DFT results

[r2SCAN+U+rVV10 shifted to the HSE06 gap] VBr3 (C2/c): calculated onset above band gap = 0.07 eV, onset of direct absorption at 10 per μm = 3.13 eV, direct absorption at 589 nm = 0.00 per μm, efficiency of an ideal solar cell 0.5 μm thick by direct absorption = 9.5 %
[r²SCAN] In2(CN2)3(11-20) slab (R-3c, rhombohedral), outermost layer CN4, subsurface 2 C: surface energy = 0.6 J/m2
[DD-RSH-CAM] GdNbO4 (C2/c), Re substituting for Nb, 12.5% Re (remark: doubtful): calculated widest gap near the Fermi level = 3.619 eV [experiment: undoped GdNbO4 (monoclinic fergusonite, C2/c): band gap = 4.93 eV (powder, UV-vis diffuse reflectance)]
[r2SCAN + spin-orbit coupling] Mg3BiN (Pm-3m, cubic), conduction-band electrons (remark: The undoped crystal's own electrons and holes change the coefficient by 10 μV/K or more up to 10¹⁸ per cm³ at 900 K, and the second set's often at heavier doping and lower temperature too. Those values hang on the gap, and on giving electrons and holes the same relaxation time. r2SCAN usually makes a gap too narrow. HSE06 gives these bands a gap of 0.80 eV): highest power factor over relaxation time (with a coefficient of at least 100 microvolt per K, 300 K) = 6.0 ×10¹⁰ W/(m K² s), highest power factor over relaxation time (with a coefficient of at least 100 microvolt per K, 600 K) = 21 ×10¹⁰ W/(m K² s), highest power factor over relaxation time (with a coefficient of at least 100 microvolt per K, 900 K) = 56 ×10¹⁰ W/(m K² s)
[r2SCAN+U] Sn2VF6 (P-3m1): largest spin moment within a sphere = 2.31 μB
[r²SCAN] ordered Hg0.25Cd0.75Te (P-43m, cubic), Hg 4f, reference: mercury, in space group 166: binding energy from the valence band top = 99.72 eV, binding energy shift = -0.18 eV, initial state part of the shift = -0.69 eV, screening part of the shift = 0.51 eV
[r2SCAN+rVV10] RuBi4 (P4/nbm): states at Fermi level with spin-orbit coupling = 0.60 per eV per atom
[r2SCAN+rVV10] KMo3Te3 (P63/m, hexagonal) (remark: metallic, and in good metals electrons carry most of the heat): bulk over shear modulus = 1.58, longitudinal sound speed = 3.22 km/s, transverse sound speed = 1.88 km/s, mean sound speed = 2.09 km/s, Debye temperature = 209 K, minimum lattice thermal conductivity = 0.44 W/(m K)